First-principles data

| Formula | Space group | System | measured | Method | Remark | Result |
|---|---|---|---|---|---|---|
| BaCaZnP2 | #36 | 300 K | - | r²SCAN+rVV10 | - | lattice thermal conductivity (kL) 2.9 W/m-K; lattice thermal conductivity κl in the absence of isotopic disorder 2.9 W/m-K; κ_lat (grain size 100 nm) 1.9 W/m-K; lattice contribution to the thermal diffusivity 1.8 mm²/s; volumetric heat capacity at constant volume 1.58 MJ/(m³ K); anharmonic phonon line width in % of frequency (heat-capacity-weighted average) 2.1 |
| α-MgSO4 | - | 300 K | - | DFT (r2SCAN) | - | lattice thermal conductivity (kL) 9.2 W/m-K; lattice thermal conductivity κl in the absence of isotopic disorder 9.3 W/m-K; κ_lat (grain size 100 nm) 7.0 W/m-K; lattice contribution to the thermal diffusivity 3.9 mm²/s; volumetric heat capacity at constant volume 2.37 MJ/(m³ K); anharmonic phonon line width in % of frequency (heat-capacity-weighted average) 1.5 |
| alpha-SnSe | Pnma | at 300 K | thermal conductivity = 0.74 W/(m K) (polycrystal, 95% dense, 300 K, less the electrons' part, laser flash), thermal conductivity = 1.9 W/(m K) (single crystal, along c, 300 K, total) | r²SCAN+rVV10 | - | lattice thermal conductivity (κl) along [100] 0.93 W/m-K; b-direction phonon thermal conductivity kph 2.9 W/m-K; c-axis phonon thermal conductivity kph 1.4 W/m-K |
| Ba2NiIrO6 | #225 | 600 K | - | r²SCAN+U | - | lattice thermal conductivity (kL) 3.3 W/m-K; lattice thermal conductivity κl in the absence of isotopic disorder 3.3 W/m-K; κ_lat (grain size 100 nm) 2.7 W/m-K; lattice contribution to the thermal diffusivity 1.1 mm²/s; volumetric heat capacity at constant volume 3.00 MJ/(m³ K); anharmonic phonon line width in % of frequency (heat-capacity-weighted average) 3.9 |
| Ba2Cu(PO4)2 | #12 | 600 K | - | DFT (r2SCAN) | - | lattice thermal conductivity (κl) along [100] 1.5 W/m-K; b-direction phonon thermal conductivity kph 1.7 W/m-K; c-axis phonon thermal conductivity kph 1.3 W/m-K |
| Ba3SrSn2 | #72 | 300 K | - | DFT (r2SCAN) | - | lattice thermal conductivity (κl) along [100] 0.65 W/m-K; b-direction phonon thermal conductivity kph 0.71 W/m-K; c-axis phonon thermal conductivity kph 0.74 W/m-K |
| Cd4ZnSe5 | #160 | 300 K | - | r²SCAN+rVV10 | - | lattice thermal conductivity (κl) along [100] 4.1 W/m-K; b-direction phonon thermal conductivity kph 4.1 W/m-K; c-axis phonon thermal conductivity kph 3.6 W/m-K |
| MgCr2V2S8 | #44 | 300 K | - | DFT (r2SCAN) | - | lattice thermal conductivity (κl) along [100] 1.8 W/m-K; b-direction phonon thermal conductivity kph 1.5 W/m-K; c-axis phonon thermal conductivity kph 1.4 W/m-K |
| Ba3Mn2ScO9 | #194 | 300 K | - | r²SCAN+U | - | lattice thermal conductivity (κl) along [100] 3.7 W/m-K; b-direction phonon thermal conductivity kph 3.7 W/m-K; c-axis phonon thermal conductivity kph 4.2 W/m-K |
| FeIn(AsO4)2 | #119 | 600 K | - | r²SCAN+U | - | lattice thermal conductivity (κl) along [100] 2.1 W/m-K; b-direction phonon thermal conductivity kph 2.1 W/m-K; c-axis phonon thermal conductivity kph 2.1 W/m-K |
| CoHfF6 | #148 | 300 K | - | r²SCAN+U | - | lattice thermal conductivity (kL) 3.3 W/m-K; lattice thermal conductivity κl in the absence of isotopic disorder 3.3 W/m-K; κ_lat (grain size 100 nm) 2.8 W/m-K; lattice contribution to the thermal diffusivity 1.4 mm²/s; volumetric heat capacity at constant volume 2.37 MJ/(m³ K); anharmonic phonon line width in % of frequency (heat-capacity-weighted average) 4.1 |
| chalcopyrite CuFeS2 | - | 300 K | thermal conductivity = 8.5 W/(m K) (chalcopyrite, 298 K), thermal conductivity = 8.19 W/(m K) (chalcopyrite, polycrystal, 298 K) | DFT (r2SCAN) | - | lattice thermal conductivity (κl) along [100] 12 W/m-K; b-direction phonon thermal conductivity kph 12 W/m-K; c-axis phonon thermal conductivity kph 12 W/m-K |
| SrBiVO5 | #2 | 600 K | - | DFT (r2SCAN) | - | lattice thermal conductivity (κl) along [100] 1.5 W/m-K; b-direction phonon thermal conductivity kph 1.3 W/m-K; c-axis phonon thermal conductivity kph 1.6 W/m-K |
| Sr2GdCu2RuO8 | P4/mbm | at 300 K | - | DFT (r2SCAN) | metallic, and in good metals electrons carry most of the heat; the lattice part leaves out scattering by electrons, so may be too high | lattice thermal conductivity (kL) 3.5 W/m-K; lattice thermal conductivity κl in the absence of isotopic disorder 3.5 W/m-K; κ_lat (grain size 100 nm) 3.0 W/m-K; lattice contribution to the thermal diffusivity 1.2 mm²/s; volumetric heat capacity at constant volume 2.83 MJ/(m³ K); anharmonic phonon line width in % of frequency (heat-capacity-weighted average) 3.9 |
| CmHBr2 | #194 | 600 K | - | r²SCAN+rVV10 | - | lattice thermal conductivity (kL) 3.4 W/m-K; lattice thermal conductivity κl in the absence of isotopic disorder 3.4 W/m-K; κ_lat (grain size 100 nm) 2.5 W/m-K; lattice contribution to the thermal diffusivity 2.1 mm²/s; volumetric heat capacity at constant volume 1.61 MJ/(m³ K); anharmonic phonon line width in % of frequency (heat-capacity-weighted average) 4.2 |
| alpha-Sn | #227 | 300 K | Sn (tetragonal (white tin), I41/amd): thermal conductivity = 63 W/(m K) | DFT (r2SCAN) | - | lattice thermal conductivity (kL) 23 W/m-K; lattice thermal conductivity κl in the absence of isotopic disorder 25 W/m-K; κ_lat (grain size 100 nm) 6.9 W/m-K; lattice contribution to the thermal diffusivity 20 mm²/s; volumetric heat capacity at constant volume 1.13 MJ/(m³ K); anharmonic phonon line width in % of frequency (heat-capacity-weighted average) 0.74 |